HSE06 gives KLi2Cu3As2 [R-3m] a calculated band gap of 0.81 eV.

Experiment gives Cs2Hg3Se4 (Ibam) a band gap of 2.6 eV. HSE06 predicts that Cs2Hg3Se4 [Ibam] has a calculated band gap of 2.27 eV.

r²SCAN gives WMoSi4 [P4/mmm] a calculated band gap of 0.00 eV.

HSE06 predicts that monoclinic CsPO₃ [No. 4] has a calculated band gap of 7.00 eV.

HSE03 gives tetragonal CrLi₂Te₂ [No. 115] a calculated band gap of 0.00 eV.

In the lab, unstrained TaKO3 (perovskite, Pm-3m) shows a band gap of 3.6 eV. GW (G0W0@PBE) predicts that cubic TaKO₃ [No. 221] (ε_biax = +2% in the (001) plane, all other strains zero) has a calculated band gap of 3.19 eV.

As measured, TiZnLa2O6 (P21/c) has a band gap of 3.9 eV (powder, diffuse reflectance). HSE06 gives monoclinic TiZnLa₂O₆ [No. 12] a calculated band gap of 4.82 eV.

r²SCAN predicts that NaMg4AlP4 [C2/m] (no spin) has a calculated band gap of 1.28 eV.